Simulation summary

## Nb2N (R-3m)
SOGGA results
formation energy per atom: -0.92 eV/atom
observed: Nb2N (phase not stated): formation enthalpy -61.1 kcal/mol (298 K)

## trigonal lead copper indium chloride (PbCuInCl6) (P-31c)
r²SCAN+rVV10 results
calculated bandgap energy: 1.25 eV

## orthorhombic intermetallic Ca5Zn2Sn5 (Immm)
r2SCAN meta-GGA results
density of electronic states at εF: 0.25 per eV per atom

## pyrochlore Dy2O7Tc2
r²SCAN shifted to the HSE06 gap results
lowest photon energy with direct absorption coefficient α_dir ≥ 10 μm⁻¹: 3.40 eV
direct absorption coefficient at 589 nm: 0.00 per μm
maximum theoretical PV efficiency for a 0.5-micrometer-thick absorber (direct absorption only): 4.1 %

## tetragonal copper indium aluminum selenide (Cu2InAlSe4) (I-42m), at 300 K
r2SCAN meta-GGA results
phonon thermal conductivity: 5.7 W/m·K
kL (no isotope scattering): 5.7 W/m·K
κ_lat (grain size 100 nm): 2.2 W/m·K
lattice thermal diffusivity αL: 3.4 mm²/s
CV/V: 1.69 MJ/(m³ K)
heat-capacity-weighted mean anharmonic linewidth relative to frequency (%): 2.4

## monoclinic AlBi3O11Sb2 (Pc)
r2SCAN meta-GGA results
calculated smallest direct gap including spin–orbit coupling (SOC): 3.10 eV

## MgPt5Al2 (I4/mmm), (100) surface, 6.0 Å film
HSE12 results
electron work function: 4.86 eV

## orthorhombic chromium aluminum boride (Cr3AlB4) (Pmmm)
r2SCAN meta-GGA results
volume per atom: 8.7 Å3/atom
observed: volume 8.83 Å³/atom (diffraction)

## double perovskite La2O6TiZn
r2SCAN meta-GGA results
wavenumber ν̃ of the most intense IR line: 191 1/cm
IR intensity of the most intense mode: 1660 km/mol
total infrared intensity: 11917 km/mol
maximum polar-mode LO frequency ωLO: 660 1/cm

## In2AsN (Pna21)
r²SCAN+rVV10 results
density: 6.35 g/cm3
E_hull (compound itself excluded from the hull): 83 meV per atom
cohesive energy Ec: 3.46 eV/atom

## monoclinic scandium magnesium nitride (Sc3MgN) (Cm)
r2SCAN meta-GGA results
shortest Sc–N bond length: 2.20 Å
shortest Sc–Mg bond length: 3.19 Å

## tetragonal BaNNbO2 (P4mm), electron transport
HSE06+SOC results
peak relaxation-time-normalized power factor at 300 K: 8.5 ×10¹⁰ W/(m K² s)
peak relaxation-time-normalized power factor at 600 K: 22 ×10¹⁰ W/(m K² s)
peak relaxation-time-normalized power factor at 900 K: 35 ×10¹⁰ W/(m K² s)